DFT results

When Ge2O8SiSn [Cmmm] is calculated with PBEsol, the transverse sound velocity vt of the polycrystalline aggregate is 4.649 km s⁻¹ and the Debye temperature from elastic wave velocities is 722.4 K. When AlAs2KRb2 [Ibam] is calculated with r2SCAN+rVV10, the EFG Vzz (As) is -10.0 ×10²¹ V/m², the As quadrupolar asymmetry parameter ηQ is 0.02, the modulus of the arsenic nuclear quadrupole coupling e²Qq/h is 75.4 MHz and the maximum arsenic nuclear quadrupole resonance (NQR) frequency is 37.7 MHz. We ran r²SCAN on Ga3PdSr [Cmcm] and found that its ΔHf is -0.66 eV per atom. We ran r²SCAN on YbAl3 [Pm-3m] and found that its EFG Vzz (Yb) is 0.00 ×10²¹ V/m², its EFG Vzz (Al) is 1.70 ×10²¹ V/m², its Al quadrupolar asymmetry parameter ηQ is 0.00, its modulus of the aluminum nuclear quadrupole coupling e²Qq/h is 6.01 MHz and its maximum aluminum nuclear quadrupole resonance (NQR) frequency is 1.80 MHz. We ran r²SCAN on Ag5In [P-6m2] and found that its basal-plane resistivity due to electron-phonon scattering at 300 K is 4.991 μΩ·cm, its ρph(300 K) along c is 5.460 μΩ·cm, its electron-phonon mass enhancement parameter λ is 0.271 and its electron MFP at 300 K is 22.15 nm. When IrPd2Te6 [P-31m] is calculated with r2SCAN+rVV10, the bare conduction-electron plasma energy Ep is 4.46 eV, the minimum Drude plasma frequency over polarization directions is 3.90 eV, the energy of the lowest-lying plasmon is 18.96 eV, the −ε′/ε″ (633 nm) is 0.23, the solar absorptance of an opaque sample is 37 % and the daylight transmittance of a 10 nm film is 22 %. When lithium niobite [P6_3/mmc] (-3% axial strain along [11-20] at fixed cross-section) is calculated with PBEsol, the lowest zone-centre optic mode frequency (negative when imaginary) is 72.69 cm⁻¹, the average ε∞ is 8.446 and the directionally averaged long-wavelength refractive index is 2.906. When Al2LiN4P [I-42m] is calculated with r²SCAN, the DOS effective mass md* of the conduction band is 0.40 m0, the 300 K effective density of conduction-band states NC is 6.5e+18 cm^-3, the energy separation to the next conduction band is 1.63 eV, the hole eff. mass is 1.7 m0, the density of states effective mass of holes is 4.6 m0 and the Nv at 300 K is 2.5e+20 cm^-3. We ran r2SCAN+rVV10 on AuBa8N2 [C2/m] and found that its EFG Vzz (N) is 0.39 ×10²¹ V/m², its N quadrupolar asymmetry parameter ηQ is 0.85, its modulus of the nitrogen nuclear quadrupole coupling e²Qq/h is 0.194 MHz and its maximum nitrogen nuclear quadrupole resonance (NQR) frequency is 0.187 MHz. We ran r2SCAN+rVV10 on As2K4PdS8 [P-1] and found that its stiffness matrix element C44 is 10.6 GPa, its stiffness matrix element C55 is 8.3 GPa, its stiffness matrix element C66 is 8.6 GPa, its stiffness matrix element C14 is -0.2 GPa, its stiffness matrix element C15 is -1.4 GPa and its stiffness matrix element C16 is -0.2 GPa. When Br5RbTl4 [Immm] is calculated with r2SCAN+rVV10, the avg. Bader charge (Rb) is 0.83 e, the avg. Bader charge (Tl) is 0.67 e and the avg. Bader charge (Br) is -0.70 e. When GaIn2La5 [Pbam] is calculated with r²SCAN, the stiffness matrix element C44 is 27.7 GPa, the stiffness matrix element C55 is 25.6 GPa and the stiffness matrix element C66 is 14.8 GPa. When F-43m CdSe(100) on P4/nmm AcOBr(001) is calculated with r2SCAN+rVV10, the work of separation W_sep is 0.48 J/m^2, the shortest interatomic distance across the interface is 3.01 angstrom and the dipole-induced potential shift at the interface is -0.06 eV. We ran HSE06 + SOC on holes in Ba2Sr2P2O [I4/mmm] and found that its peak τ-scaled power factor σS²/τ at 300 K is 5.9 ×10¹⁰ W/(m K² s), its peak τ-scaled power factor σS²/τ at 600 K is 20 ×10¹⁰ W/(m K² s) and its peak τ-scaled power factor σS²/τ at 900 K is 39 ×10¹⁰ W/(m K² s). We ran revPBE+D3 on Th3P4-type Nd3Te4 and found that its volume per atom is 29.3 Å^3/atom. When it is measured, the volume is 29.95 Å³/atom (diffraction). When a substitutional europium impurity at the zinc site (Eu(Zn)) in ordered ZnTe0.75Se0.25 [P-43m] (Δμ at the growth limit of lowest defect ΔHf) is calculated with r2SCAN+rVV10 with HSE06 band edges, the energy of defect formation with the Fermi level at the gap centre is 1.86 eV.